Calculated properties

When K4AgCl6 [P4/mnc] is calculated with r2SCAN+rVV10, the volume is 26 Å3/atom.

We ran DFT-r2SCAN on FeCo4Ni8 [C2/m] and found that its volume is 11 Å3/atom.

When SrHo2O4 [Pnma] is calculated with DFT-r2SCAN, the volume is 14 Å3/atom.

When RhIrIn2 [Pmmm] is calculated with DFT-r2SCAN, the volume is 17 Å3/atom.

We ran DFT-r2SCAN on LaMnFeP2 [I-4m2] and found that its volume is 17 Å3/atom.

We ran DFT-HSE06 on NaLi2CuH4 [I-42m] and found that its volume is 10 Å3/atom.

When SnF3 [Fm-3m] is calculated with DFT-r2SCAN, the volume is 21 Å3/atom.

We ran DFT-r2SCAN on BaPdGe2 [Pmmn] and found that its volume is 24 Å3/atom.

When GaAlSe2 [I4/mcm] (+1% (001) biaxial strain) is calculated with rSCAN, the volume is 24 Å3/atom.

We ran DFT (LDA) on RuSi2 [P4/mmm] and found that its volume is 14 Å3/atom.

We ran DFT-r2SCAN on VMnIrGa [I-4m2] and found that its volume is 14 Å3/atom.

We ran DFT-r2SCAN on Sr3Zn [P4/mmm] and found that its volume is 42 Å3/atom.

When CsCmPo2 [R-3m] is calculated with r2SCAN+rVV10, the volume is 43 Å3/atom.

In experiments on ScB2 (P6/mmm), the volume is 10.08 Å³/atom (diffraction). When AlB2-type ScB2 [P6/mmm] is calculated with DFT-r2SCAN, the volume is 10 Å3/atom.

We ran SevenNet-0 (machine-learned potential) on CsBe4As2P [C2/m] and found that its volume is 18 Å3/atom.

When YScTi2V2Ir4 [C222] is calculated with DFT-HSE06, the volume is 18 Å3/atom.

We ran r2SCAN+U on a statistically disordered mixed crystal of Y0.375Gd0.625VO3 [Pnma] and found that its volume is 11 Å3/atom.

We ran DFT-r2SCAN on Ba3PbRhO6 [R-3c] and found that its volume is 17 Å3/atom.

When Sr2PtIn3Ga4 [P-4m2] is calculated with HISS, the volume is 23 Å3/atom.

When Na3AgCl3Br [Pm-3m] is calculated with r2SCAN+D3(BJ)-ATM, the volume is 22 Å3/atom.

We ran DFT-r2SCAN on Y5Sn3Se [P63/mcm] and found that its volume is 27 Å3/atom.

We ran DFT-r2SCAN on BaZn6Ga12 [R-3m] and found that its volume is 19 Å3/atom.

In experiments on Ca3Al2O6 (Pm-3m), the volume is 13.43 Å³/atom (diffraction). When Ca3Al2O6 [I4/mmm] is calculated with DFT-r2SCAN, the volume is 11 Å3/atom.

When WAs2 [C2/m] is calculated with DFT-r2SCAN, the volume is 17 Å3/atom.

In experiments on unstrained SrCO3 (Pnma), the volume is 12.95 Å³/atom (diffraction). We ran r2SCAN+D3(BJ)-ATM on SrCO3 [R3m] (+2% uniaxial strain along [1-100]) and found that its volume is 13 Å3/atom.

When Pd4CuIn [C2/m] is calculated with DFT-r2SCAN, the volume is 15 Å3/atom.

We ran DFT-r2SCAN on Lu2GeO2 [I4/mmm] and found that its volume is 18 Å3/atom.

We ran r2SCAN+rVV10 on Co2P2SeS [P21] and found that its volume is 14 Å3/atom.

We ran r2SCAN+rVV10 on Cs2InAlSe4 [C2] and found that its volume is 35 Å3/atom.

When Ti2NbMoSi4 [Pmm2] is calculated with PET-OMat-S (machine-learned potential), the volume is 15 Å3/atom.

When MgZrTi2 [P4mm] is calculated with DFT-r2SCAN, the volume is 20 Å3/atom.

We ran DFT-r2SCAN on Mg2GaPN4 [Pmn21] (+1.6% (001) biaxial strain) and found that its volume is 11 Å3/atom.